{"compound": "tetragonal Zn2STe", "space_group": "P-4m2", "system": "(001) in-plane biaxial strain of +2.4%", "method": "PET-OMat-S (machine-learned potential)", "strain energy per atom [meV per atom]": 6.349, "mean in-plane stress σ∥ (positive = tensile) [GPa]": 1.643}
{"compound": "triclinic PdBrCl", "space_group": "P-1", "method": "r²SCAN+rVV10", "mass per unit volume [g/cm3]": 4.92, "formation energy with respect to competing phases [meV per atom]": 38, "cohesive energy Ec [eV atom⁻¹]": 2.93}
{"compound": "trigonal Al2PAs", "space_group": "P3m1", "system": "(0001) in-plane biaxial strain of +3.6%", "method": "LDA", "mean atomic volume [Å³/atom]": 22.4}
{"compound": "trigonal InGaN2", "space_group": "P3m1", "system": "same cell size and shape as InAlN2", "lab value": "In0.5Ga0.5N (alloy, wurtzite, P63mc): band gap 1.75 eV (film, 295 K, optical absorption)", "method": "PBE0", "calculated lowest direct band-gap energy E_dir [eV]": 2.264}
{"compound": "hcp Ti", "method": "r2SCAN", "lowest zone-centre optic mode frequency (negative when imaginary) [cm^-1]": 149.3}
{"compound": "GeSiC2", "space_group": "P-6m2", "method": "PBE+D3(BJ)", "lattice parameter along the a axis [Å]": 3.164, "lattice constant c [Å]": 6.677, "mass per unit volume [g/cm3]": 3.579, "average distance from each atom to its closest neighbor [Å]": 1.827, "shortest Si nearest-neighbour distance [Å]": 1.827, "maximum first-shell bond length around silicon [Å]": 1.827}
{"compound": "Cs2NiHgH6", "space_group": "Fm-3m", "method": "r²SCAN+rVV10", "mean atomic volume [Å³/atom]": 16.6}
{"compound": "orthorhombic CoCu2Ga6", "space_group": "Immm", "method": "r2SCAN", "magnetic moment per atom [μB/atom]": 0.00}
{"compound": "cubic MgPd6GaB", "space_group": "F-43m", "method": "r2SCAN", "ΔHf [eV atom⁻¹]": -0.54}
{"compound": "calcite-type GaBO3", "method": "PET-OMat-S (machine-learned potential)", "GH [GPa]": 96.23, "isotropic Young's modulus in the Voigt–Reuss–Hill (VRH) scheme [GPa]": 244.4, "C11 [GPa]": 399.8, "C12 [GPa]": 141.3, "C13 [GPa]": 81.64, "C33 [GPa]": 248.6}
{"compound": "vacancy-ordered double perovskite Rb2PtCl6", "lab value": "volume 26.81 Å³/atom (diffraction)", "method": "LDA", "mean atomic volume [Å³/atom]": 24.1}
{"compound": "zinc-blende CdSe (110) surface", "space_group": "F-43m", "system": "thickness t = 13.1 Å", "method": "PBE+D3(BJ)", "remark": "doubtful: it includes the strain energy of another functional's geometry", "surface formation energy [J m-2]": 0.44}